Computed values

Sr2RuH4 (I4/mmm) / r2SCANh / computed least direct gap 0.76 eV / density 4.45 g/cm³
MgSb2I2 (R-3m) / HSE06 / computed least direct gap 2.03 eV
RbTaWO6 (Imma) / HSE06 / computed least direct gap 4.37 eV [experiment: RbTaWO6 (Fd-3m): band gap = 3.8 eV (powder)]
CsLu2F7 (Cmmm) / HSE06 / computed least direct gap 8.81 eV
NO2 (P21/m) / r2SCAN+D4 / computed least direct gap 2.01 eV
Hg2MoO4·H2O (C2/c) / HSE06 / computed least direct gap 3.71 eV
NbReO6 (P4mm) / HSE06 / computed least direct gap 1.51 eV
YbIn2S4 (Cccm) / HSE06 / computed least direct gap 1.54 eV
KMoS2 (P-1) / HSE06 / computed least direct gap 1.32 eV
LuCuMgTe3 (R3m) / HSE06 / computed least direct gap 2.21 eV
NbRuAs (F-43m) / HSE06 / computed least direct gap 2.46 eV
WMoSe4 (P-6m2) / HSE06 / computed least direct gap 1.63 eV [experiment: WMoSe4 (alloy, P63/mmc): smallest direct gap = 1.56 eV (optical absorption at room temperature)]
BaLuCuFeO5 (P4mm) / r2SCAN+U / computed least direct gap 1.34 eV
Ba2HfZrTe6 (Pmc21) / HSE06 / computed least direct gap 0.36 eV
Cu2ZrTe3 (C2/m) / HSE06 / computed least direct gap 0.53 eV
HfGeF8 (Cccm) / HSE06 / computed least direct gap 8.55 eV
Hf5Sn2Te2S10 (C2/m) / HSE06 / computed least direct gap 0.97 eV
Tl2BaTe2 (R-3m) / r2SCAN+rVV10 / computed least direct gap 1.40 eV
Bi2TiMoO8 (C2) / HSE06 / computed least direct gap 2.83 eV / computed band gap with spin-orbit coupling 2.63 eV / density 7.30 g/cm³ / energy above competing phases 53 meV/atom
Li2Fe5S8 (P2) / r2SCAN / computed least direct gap 0.48 eV
HgSnF8 (C2/m) / HSE06 / computed least direct gap 3.74 eV
rhombohedral CsGeBr3 (R3m) / HSE06+D3 / computed least direct gap 1.56 eV / density 4.27 g/cm³ / energy above competing phases -27 meV/atom
tetragonal BiOBr / HSE06 / computed least direct gap 3.74 eV / computed band gap with spin-orbit coupling 2.91 eV / density 7.24 g/cm³ / energy above competing phases -51 meV/atom [experiment: smallest direct gap = 3.0 eV (293 K, optical absorption), band gap = 2.8 eV (matlockite (PbFCl type), approximate), density = 8.082 g/cm³ (tetragonal, 288 K)]
Li4MoO5 (P-1) / r2SCAN / computed least direct gap 3.19 eV
antifluorite Li2Te / HSE06 / computed least direct gap 3.98 eV
PbHgSeS (P3m1) / HSE06+D3 / computed least direct gap 1.55 eV / density 7.92 g/cm³
Li2MgZnAs2 (P-4m2) / HSE06 / computed least direct gap 1.80 eV
K2PtCl4 (P4/mmm) / HSE06 / computed least direct gap 3.43 eV
LiUTe2 (R-3m) / HSE06 / computed least direct gap 0.62 eV / density 6.83 g/cm³
Tl2Sr2U3O12 (R-3m) / HSE06 / computed least direct gap 3.47 eV
BaTiO3 (P2_1/c) / HSE06 / computed least direct gap 3.78 eV [experiment: BaTiO3 (P4mm): smallest direct gap = 3.05 eV (298 K, optical absorption)]
CaFe7O12 (Immm) / r2SCAN+U / computed least direct gap 0.71 eV